At the optB88-vdW level, D022 VNi3 (space group I4/mmm) shows a lattice constant a of 3.522 Å and a lattice constant c of 7.198 Å. When it is measured, a = 3.54, c = 7.22 Å (D0_22).

According to r²SCAN, cubic uranium osmium silicide (U4Os7Si6) (space group Im-3m) has an energy of formation of -0.21 eV/atom.

At the r²SCAN level, Cu4SiP (space group R-3m) shows a density of states within about 0.2 eV of the Fermi level of 0.368 states/eV per atom, a Drude plasma energy (mean over directions) of 7.749 eV, a Drude plasma energy (in the basal plane) of 7.888 eV, a Drude plasma energy (along c) of 7.465 eV, a resistivity times mean free path, ρλ (mean over directions) of 7.721 10⁻¹⁶ Ω m² and a resistivity times mean free path, ρλ (in the basal plane) of 7.380 10⁻¹⁶ Ω m².

At the r²SCAN level, Rb3CdPu2O9 (space group Cm) shows an energy above hull of 44 meV/atom, a cohesive energy of 4.59 eV/atom, a density of 7.05 g/cm³ and a formation energy with spin-orbit coupling of -2.306 eV/atom.

At the r2SCAN+U level, monoclinic strontium chromium niobium oxide (Sr2CrNbO6) (space group C2/m) shows a rms displacement along one axis at 0 K (Sr) of 0.041 Å, a rms displacement along one axis at 0 K (Cr) of 0.034 Å, a rms displacement along one axis at 0 K (Nb) of 0.030 Å and a rms displacement along one axis at 0 K (O) of 0.058 Å.

According to r²SCAN, hexagonal sodium arsenide (Na3As) (space group P63cm) has a volume of 24.7 Å³/atom. When Na3As (P63/mmc) is measured, the volume is 25.17 Å³/atom (diffraction).

According to r²SCAN, hexagonal Hf-Au-Sn compound Hf6AuSn2 (space group P-62m) has a unscreened plasma energy of free electrons of 3.65 eV, a least unscreened plasma energy over polarisations of 1.75 eV, a lowest plasmon of 15.94 eV, a plasmonic quality −ε1/ε2 at 633 nm of 0.01, a sunlight absorbed by an opaque piece of 45 % and a daylight through a 10 nm film of 24 %.

According to r²SCAN, rhombohedral Pd-Pt-In compound Pd3PtIn4 (space group R3) has a permittivity at 633 nm (ε1) of -6.6 and a permittivity at 633 nm (ε2) of 23.

At the r2SCAN+rVV10 with HSE06 band edges level, O on Se's site in Sb2Se3 (space group C2/m) (site 4i at 0.12 0 0.96, in the growth that favours it most) shows a formation energy with Fermi level in mid gap of 0.85 eV.

According to r²SCAN, tetragonal Co-Ag-Al compound Co4AgAl5 (space group P4/mmm) has a log moment slope with log volume of 2.76 and a hydrostatic bulk modulus of 154 GPa.

At the the RPA on formation and cohesion (on r2SCAN's orbitals) level, YIrSi (space group Pnma) shows a cohesive energy by the RPA of 6.42 eV per atom and a formation energy by the RPA of -1.094 eV per atom.

At the r²SCAN level, monoclinic tungsten nickel phosphide (W2NiP3) (space group C2/m) shows a bulk modulus of 216 GPa.

According to r²SCAN, tetragonal Ca-Ag-Zn compound CaAg8Zn4 (space group I4/mmm) has a unscreened plasma energy of free electrons of 6.66 eV, a least unscreened plasma energy over polarisations of 6.56 eV, a lowest plasmon of 7.60 eV, a plasmonic quality −ε1/ε2 at 633 nm of 1.8, a sunlight absorbed by an opaque piece of 18 % and a daylight through a 10 nm film of 32 %.

At the r2SCAN with spin–orbit coupling level, orthorhombic HgAg2SiS4 (space group Pmn21) (remark: The undoped crystal's own electrons and holes change the coefficient by 10 μV/K or more up to 10¹⁸ per cm³ at 900 K, and the second set's often at heavier doping and lower temperature too. Those values hang on the gap, and on giving electrons and holes the same relaxation time. r2SCAN usually makes a gap too narrow. HSE06 gives these bands a gap of 1.65 eV) shows a undoped Seebeck coefficient (a, 600 K) of -392 μV/K, a undoped Seebeck coefficient (a, 900 K) of -295 μV/K, a undoped Seebeck coefficient (b, 600 K) of -590 μV/K, a undoped Seebeck coefficient (b, 900 K) of -425 μV/K, a undoped Seebeck coefficient (c, 600 K) of -684 μV/K and a undoped Seebeck coefficient (c, 900 K) of -463 μV/K.

According to r2SCAN+U, Mg3MnO4 (space group Pmmm) (at 600 K) has a frequency below which heat is carried in 100 nm grains (50%) of 151 cm-1 and a frequency below which heat is carried in 100 nm grains (90%) of 389 cm-1.

According to r²SCAN, a (111) slab of tetragonal platinum rhodium antimonide (Pt2RhSb) (space group P4/mmm) (Pt2RhSb-terminated, with Pt2RhSb beneath) has an outer atoms move out from slab middle (Pt) of -0.01 Å, an outer atoms move out from slab middle (Rh) of -0.07 Å and an outer atoms move out from slab middle (Sb) of 0.10 Å.

At the r2SCAN+U level, Co2CrTi3(PO4)6 (space group R3) shows an electron mass (along c) of 18 m_e.

According to r2SCAN with HSE06 band edges, aluminum substituting for silicon (Al_Si) in hexagonal CuLa3SiS7 (space group P63) (remark: further charges may be stable) has a transition level above valence band (0/-1) of 0.45 eV and a transition level below conduction band (0/-1) of 2.22 eV.

According to r²SCAN, rhombohedral Nb-V-Mo compound Nb2V3Mo (space group R-3m) has a reflectance (450 nm) of 64 %, a reflectance (550 nm) of 62 %, a reflectance (633 nm) of 62 % and a reflectance (650 nm) of 63 %.

At the r2SCAN+rVV10 with HSE06 band edges level, a tellurium vacancy defect (Vac_Te) in monoclinic Nb2SiTe4 (space group P21/c) (Wyckoff site 4e at 0.38, 0.52, 0.62, growth conditions giving the lowest defect formation energy) shows a formation energy with Fermi level in mid gap of 2.30 eV.

At the r²SCAN level, monoclinic Pd-Cu-Ag compound Pd4Cu3Ag2 (space group C2/m) shows a resistivity times mean free path along worst axis of 12.9 ×10⁻¹⁶ Ω m².

According to a dielectric-dependent hybrid with spin–orbit coupling, the junction between PbZr0.25Ge0.75O3 and BaSn0.25Ti0.75O3 grown on BaSn0.25Ti0.75O3(001) has a hole barrier from the first layer into the second of 0.906 eV, a computed first layer's gap of 2.934 eV and a computed second layer's gap of 3.471 eV.

According to r²SCAN, CoRuSi (space group P4/nmm) has an energy of formation of -0.33 eV/atom.

According to r²SCAN, monoclinic Mg2Si5N8 (space group Cc) has a bulk modulus of 165 GPa.

At the Boltzmann equation in r2SCAN level, CdFeO4 (space group P2/c) shows a share of the lattice thermal conductivity that is tunnelling between modes at 300 K by the Boltzmann equation in r2SCAN of 11.00 % and a mean width of the phonons, as a share of their frequency, in r2SCAN at 300 K of 3.2 %.

According to PBEsol, hexagonal Sr3Ba3As4P2 (space group P-62m) (remark: doubtful: the gap is so narrow that the bands may be inverted) has a hole mass (harmonic mean over directions) of 0.597 m_e.

At the PBEsol level, trigonal mercury zinc selenide (Hg2ZnSe3) (space group P-3m1) shows an energy of formation of -0.21 eV/atom.

According to r2SCAN+rVV10, orthorhombic thallium gold thorium telluride (TlAuThTe3) (space group Cmcm) has a volume of 32.0 Å³/atom.

According to r²SCAN, β-Na2S2 has a volume of 22.0 Å³/atom. Experimentally, Na2S2 (R-3m) has a volume of 26.23 Å³/atom (diffraction).

According to r²SCAN, B-type Sc2O3 (space group C2/m) (+1.5% uniaxial strain along [001], other dimensions held) has a computed band gap of 4.01 eV. Experiment gives unstrained Sc2O3 (Ia-3) a band gap of 6.3 eV.

According to r2SCAN+rVV10 with HSE06 band edges, Al on Zn's site in CdZn4Te4S (space group Imm2) (site 4d at 0 0.41 0.05, in the growth that favours it most) has a formation energy with Fermi level in mid gap of 0.48 eV.

At the r²SCAN level, orthorhombic Y-Pt-Al compound Y3Pt2Al9 (space group Immm) shows an energy of formation of -0.77 eV/atom.